Calculated properties

trigonal LiCuAl in #156 by r²SCAN, quasi-harmonic to first order, at constant pressure, with the electrons' part, if any → r2SCAN isobaric heat capacity at 300 K 67.2 J/(mol K)
Sc2Ni3 in Cmce by r²SCAN, quasi-harmonic to first order, at constant pressure, with the electrons' part, if any → r2SCAN isobaric heat capacity at 300 K 121.5 J/(mol K)
Sc4SnS8 in C2/m by r²SCAN, quasi-harmonic to first order, at constant pressure, with the electrons' part, if any → r2SCAN isobaric heat capacity at 300 K 295 J/(mol K)
gamma-dicalcium silicate (Ca2SiO4) by r²SCAN, quasi-harmonic to first order, at constant pressure, with the electrons' part, if any → r2SCAN isobaric heat capacity at 300 K 126.7 J/(mol K) [expt.: heat capacity 126.9 J/(mol K) (298.15 K, evaluated compilation)]
orthorhombic lanthanum tantalate (LaTaO4) by r²SCAN, quasi-harmonic to first order, at constant pressure, with the electrons' part, if any → r2SCAN isobaric heat capacity at 300 K 118.8 J/(mol K)
orthorhombic RbNaMgCl4 in #62 by r²SCAN, quasi-harmonic to first order, at constant pressure, with the electrons' part, if any → r2SCAN isobaric heat capacity at 300 K 170.1 J/(mol K)
zinc-blende beryllium sulfide (BeS) in #216 by r²SCAN+rVV10, quasi-harmonic to first order, at constant pressure, with the electrons' part, if any → r2SCAN isobaric heat capacity at 300 K 36.4 J/(mol K) [expt.: heat capacity 34 J/(mol K) (298 K)]
cubic Ti3InN in #221 by r²SCAN, quasi-harmonic to first order, at constant pressure, with the electrons' part, if any → r2SCAN isobaric heat capacity at 300 K 111.0 J/(mol K)
hexagonal Mn2BN in #187 by r²SCAN, quasi-harmonic to first order, at constant pressure, with the electrons' part, if any → r2SCAN isobaric heat capacity at 300 K 71.2 J/(mol K)
tetragonal Ta4BeSi3As4 in #111 by r²SCAN, quasi-harmonic to first order, at constant pressure, with the electrons' part, if any → r2SCAN isobaric heat capacity at 300 K 271 J/(mol K)
SrCu4Sn2 in I4/mcm by r²SCAN, quasi-harmonic to first order, at constant pressure, with the electrons' part, if any → r2SCAN isobaric heat capacity at 300 K 175.7 J/(mol K)
orthorhombic ThRh5P2 in #71 by r²SCAN, quasi-harmonic to first order, at constant pressure, with the electrons' part, if any → r2SCAN isobaric heat capacity at 300 K 189.6 J/(mol K)
cubic Lu3Au3Sb4 in #220 by r²SCAN, quasi-harmonic to first order, at constant pressure, with the electrons' part, if any → r2SCAN isobaric heat capacity at 300 K 251 J/(mol K)
cubic Sc4C3 in #220 by r²SCAN, quasi-harmonic to first order, at constant pressure, with the electrons' part, if any → r2SCAN isobaric heat capacity at 300 K 139.3 J/(mol K)
NiSeS in F-43m by r²SCAN+rVV10, quasi-harmonic to first order, at constant pressure, with the electrons' part, if any → r2SCAN isobaric heat capacity at 300 K 68.4 J/(mol K)
tetragonal Ti4W8Au3 in #139 by r²SCAN, quasi-harmonic to first order, at constant pressure, with the electrons' part, if any → r2SCAN isobaric heat capacity at 300 K 362 J/(mol K)